formula	symmetry	case	method	remark	result
Cu10Te4S13	Cm, monoclinic	-	r2SCAN	-	bulk modulus 44 GPa
C10H6Se2	P-1, triclinic	at 1 GPa	r2SCAN+D3(BJ)	-	hole mass (harmonic mean over directions) 1.732 m_e
LuRbO2 (lutetium rubidium oxide)	R-3m, rhombohedral	-	PBEsol	-	lowest optical phonon at the zone centre (negative if imaginary) -83.09 cm⁻¹
ZrHg3 intermetallic	Pm-3m, cubic	(100) facet, outermost layer ZrHg, subsurface 2 Hg and, on the other side, outermost layer 2 Hg, subsurface ZrHg	r2SCAN	-	mean surface energy 0.96 J/m²; mean tensile surface stress averaged over directions 1.2 N/m
C8H5FeNO2S	P2_1/m, monoclinic	-	r2SCAN+rVV10	-	shear modulus 6.0 GPa; Young's modulus 15.5 GPa; Poisson ratio 0.29; density 1.84 g/cm³; hydrostatic bulk modulus 12.0 GPa; universal anisotropy index 0.90
KNaSiF6	Pnma, orthorhombic	-	r2SCAN	-	formation energy -3.38 eV per atom
Cs2MoIO4F5	Cmc2_1, orthorhombic	-	r2SCAN	-	field gradient Vzz (Cs) 5.65 ×10²¹ V/m²; field gradient's asymmetry (Cs) 0.58; quadrupole coupling size (Cs) 0.469 MHz; highest NQR line (Cs) 0.097 MHz; field gradient Vzz (Mo) 19.2 ×10²¹ V/m²; field gradient's asymmetry (Mo) 0.53
TaNb3Zn8 intermetallic	P3m1, trigonal	-	r2SCAN	-	interband ε2 (3 eV) 13; interband ε2 (5 eV) 8.5
LiBaAl3N4 (lithium barium aluminum nitride)	I4_1/a, tetragonal	-	PBEsol ΔSCF, scaled to measurement	-	estimated energy of Ce³⁺'s lowest 4f-5d absorption 2.44 eV
HfMnRh4Zn2 intermetallic	P4/mmm, tetragonal	-	r2SCAN	-	quadrupole coupling size (Mn) 3.79 MHz; highest NQR line (Mn) 1.01 MHz; field gradient Vzz (Rh) -1.96 ×10²¹ V/m²; field gradient's asymmetry (Rh) 0.62
Y6RuSb2 (yttrium ruthenium antimonide)	P-62m, hexagonal	Ru-99 Mossbauer data	r2SCAN+rVV10	-	quadrupole coupling (Ru) 0.55 mm/s; field gradient Vzz (Ru) 7.04 ×10²¹ V/m²
GaAlN2	I-42d	-	r2SCAN	-	largest longitudinal e 0.50 C/m²; largest longitudinal d 1.4 pC/N; largest shear d 2.5 pC/N; size of hydrostatic d 0.0 pC/N; largest longitudinal g 17.8 mV m/N; largest thickness coupling k2 0.7 %
Zr2Sn3Se10 (zirconium tin selenide)	C2/m, monoclinic	+0.8% strain applied along the [010] axis	LDA	-	density of states within about 0.4 eV of the Fermi level 0.168 states/eV per atom; energy relative to the unstrained cell 0.493 meV/atom; uniaxial stress, positive in tension 0.788 GPa
Ti2MnSi2 (titanium manganese silicide)	P4/mbm, tetragonal	-	r2SCAN	-	quadrupole coupling size (Mn) 2.38 MHz; highest NQR line (Mn) 0.714 MHz; field gradient Vzz (Si) 1.52 ×10²¹ V/m²; field gradient's asymmetry (Si) 0.90
SrZnSn(PO4)2	P-1	-	r2SCAN	without LO-TO splitting	highest zone-center phonon frequency 1145 cm⁻¹
YPt4Ga2Al	R-3m	-	r2SCAN	-	absorption of a small sphere in water (400 to 700 nm) 24 μm²/μm³; absorption of a small sphere in water (700 to 1350 nm) 3.5 μm²/μm³
HfZrO4	Pc	Al on Hf's site next to interstitial H, an ordered alloy	r2SCAN	-	metastable transition level above valence band (0/-1) 4.60 eV; metastable transition level above valence band (-1/-2) 2.55 eV
Si2SeS3(40-1) surface	Cm, monoclinic	outermost layer S, subsurface Se, from the bulk band edges	r2SCAN+rVV10	-	surface electron affinity 3.43 eV
AgMn2Cl8 (silver manganese chloride)	P-1, triclinic	-	r2SCAN+U+rVV10 shifted to the HSE06 gap	-	theoretical onset above band gap 0.02 eV; onset of direct absorption at 10 per μm 1.48 eV; direct absorption at 589 nm 19 per μm; efficiency of an ideal solar cell 0.5 μm thick by direct absorption 31.3 %
MgCdGe2As4	I-4, tetragonal	vanadium replacing Mg, at the chemical potential limit most favorable to the defect	r2SCAN+rVV10 with HSE06 band edges	further charges may be stable	formation energy with Fermi level at valence band top (charge +2) 1.19 eV; formation energy with Fermi level at valence band top (charge +1) 0.71 eV; formation energy with Fermi level at valence band top (charge 0) 1.32 eV; formation energy with Fermi level at valence band top (charge -1) 2.74 eV; formation energy with Fermi level at valence band top (charge -2) 4.49 eV
MnPtSe4 (manganese platinum selenide)	C2/m, monoclinic	-	HSE06	-	theoretical band gap 0.00 eV
Mg2ZnAl intermetallic	P6_3/mmc, hexagonal	-	LDA	-	formation energy 0.02 eV per atom
HgZnS2 (mercury zinc sulfide)	R3m, rhombohedral	-	HSE06	-	volume 22.8 Å³ per atom
Cu5Au2Si (copper gold silicide)	I4/mmm, tetragonal	-	r2SCAN	-	colour CIELAB (L*) 82; colour CIELAB (a*) 5; colour CIELAB (b*) 7; colour CIELAB (C*) 9